First-principles data

Compound, Symmetry, System, Method, Result, experiment
half-Heusler LiCdP, F-43m, -, WC, lowest optical phonon frequency at Γ (imaginary shown as negative) 210.7 cm^-1, -
Li5NCl2, R-3m, "(11-20) surface, 5.4 Å film", r2SCAN+D3(BJ), E_vac − E_VBM 3.15 eV, -
CaAl2Se4, "I-4, no. 82", -, PET-OMAD-S (machine-learned potential), lowest optical phonon frequency at Γ (imaginary shown as negative) 76.74 cm^-1, -
TaNbTe2I2, Cm, "gap: G0W0, wavelength: 1064, thickness: 500", G0W0@r2SCAN, theoretical G0W0 band gap to which the spectrum is shifted 0.87 eV, -
Ti2VB4, Imm2, -, r²SCAN, phonon-limited resistivity at 300 K along the most conductive direction (r2SCAN) 8.88 uOhm cm; ratio of the largest to the smallest principal resistivity calculated with r2SCAN 2.12; r2SCAN electron-phonon resistivity at 77 K in the Ziman approximation 0.45 uOhm cm; phonon-limited (1/ρ)(dρ/dT) at T = 300 K from r2SCAN 0.517 % per K; electron momentum relaxation time at 300 K (Drude model) 22.5 fs; Drude plasma frequency calculated with r2SCAN 4.07 eV, -
TlThF5, "C2/m, no. 12", -, HSE, theoretical E_g^dir 5.59 eV, -
VMnB8, "C2/m, no. 12", -, r²SCAN, total magnetic moment per atom 0.00 Bohr magnetons per atom, -
Sr2CoFeO6, "I4/mmm, no. 139", -, r²SCAN, volume per atom 11.1 Å3/atom, -
MoWO6, P4mm, -, GGA-PBEsol, theoretical electronic gap between occupied and empty levels 0.096 eV, -
ordered Cd0.5Hg0.5Te, "P3m1, no. 156", "neutral Te vacancy (next to 3 Cd and 1 Hg), 36-atom simulation cell, with respect to the elemental phases", GGA-PBE, formation enthalpy 1.55 eV, -
NaAuF4, "P4_2/m, no. 84", -, HSE, theoretical E_g^dir 4.91 eV, -
B2 TiRu, -, under biaxial strain of +3% in the (110) plane, GGA-PBEsol, crystal density 8.459 g/cm³; average distance from each atom to its closest neighbor 2.621 Å; minimum distance from Ru to its nearest neighbors 2.621 Å; maximum distance from Ru to its first-shell neighbors 2.717 Å; strain component in the direction normal to (110) -2.508 %, -
Sc2ZrN, P63/mmc, -, r²SCAN, volume per atom 17.8 Å3/atom, -
Na2SO4, "C2, no. 5", -, r²SCAN, electronic contribution to the dielectric constant 2.11; min. optical phonon freq. 108 cm^-1; maximum phonon frequency ω_max at Γ (with NAC) 1219 cm^-1; 1/ε_∞ − 1/ε_0 0.302, -
B2 CsCl, -, -, r2SCAN+rVV10, volume per atom 34.1 Å3/atom, volume = 34.84 Å³/atom (diffraction)
Li7Sn2, "Imma, no. 74", -, r²SCAN, crystal density 2.90 g/cm³; E_compound − E_competing phases 57 meV/atom; crystal binding energy relative to isolated atoms 2.31 eV/atom; density of states at the Fermi energy 0.26 per eV per atom, "Li7Sn2 (Ge2Li7 type, Cmmm): density = 2.99 g/cm³"